DD-r2SCANH with spin-orbit coupling predicts that Lu6Ge4O17 (P2/c, monoclinic) has an offset of the lowest direct gap above the band gap computed with DD-r²SCANH of 0.00 eV.
hybrid DFT (HSE06) gives Ag7Au4Sb (C2/m, monoclinic) a calculated energy band gap of 0.00 eV.
DFT (r2SCAN) gives Na2GeOsO6 (P1, triclinic) a ⟨q_Bader⟩(Na) of 0.89 e, a ⟨q_Bader⟩(Ge) of 2.49 e, a ⟨q_Bader⟩(Os) of 2.54 e and a ⟨q_Bader⟩(O) of -1.13 e.
DFT (r2SCAN) gives Mg4TiNb3N8 (R-3m, rhombohedral) a density of states at the Fermi level of 0.27 per eV per atom.
DFT (r2SCAN) gives Ti2FeNiPt2Al2 (P-4m2, tetragonal) a mean Ti Bader volume of 9.2 Å^3, a mean Fe Bader volume of 14.7 Å^3, a mean Ni Bader volume of 14.9 Å^3, a mean Pt Bader volume of 25.3 Å^3 and a mean Al Bader volume of 6.4 Å^3.
When Bi2O3 (P21/c) at ambient pressure is measured, the band gap is 2.8 eV (approximate). DD-RSH-CAM predicts that alpha-Bi2O3 (P21/c) (at 5 GPa) has a calculated energy band gap of 3.52 eV.
r2SCAN+rVV10 gives TiAl3(101) on an AlF3(11-20) substrate a d_min (film–substrate) of 1.88 Å and an interface dipole barrier of -1.69 eV.
DFT (r2SCAN) gives ZnGa2GeN4 (I-42m, tetragonal) a distance to the convex hull of 6 meV/atom, an E_coh of 4.26 eV atom⁻¹ and a mass density of 6.10 g/cc.
r2SCAN + spin-orbit coupling gives Sr2Sn (Pnma) (remark: The undoped crystal's own electrons and holes change the coefficient by 10 μV/K or more up to 10¹⁸ per cm³ at 600 K and up to 10¹⁹ at 900 K, and the second set's often at heavier doping and lower temperature too. Those values, of which some even have their sign reversed, hang on the gap, and on giving electrons and holes the same relaxation time. r2SCAN usually makes a gap too narrow. HSE06 gives these bands a gap of 0.57 eV) an intrinsic Seebeck coefficient at 300 K of -281 uV/K, an intrinsic Seebeck coefficient at 600 K of -231 uV/K and an intrinsic Seebeck coefficient at 900 K of -229 uV/K.
DFT (r2SCAN) gives YPdPt2Ge2 (P-3m1, trigonal) a bare conduction-electron plasma energy Ep of 5.06 eV, a minimum Drude plasma frequency over polarization directions of 1.84 eV, a ħω of the lowest plasmon of 14.04 eV, a Q_LSP (−ε′/ε″) at 633 nm of 0.21, a solar absorptance of an opaque sample of 39 % and a daylight transmittance of a 10 nm film of 36 %.
DFT (r2SCAN) gives Ba2Cu3S5 (Cmmm) (+2% biaxial strain in the (001) plane) a lowest ω_opt(Γ) (< 0 if imaginary) of 19.65 cm^-1.
Experiment gives Ga4SnS7 (Pc) a volume of 22.91 Å³/atom (293 K, diffraction). BEEF-vdW predicts that Ga4SnS7 (Pc) has a mean atomic volume of 24.7 A^3/atom.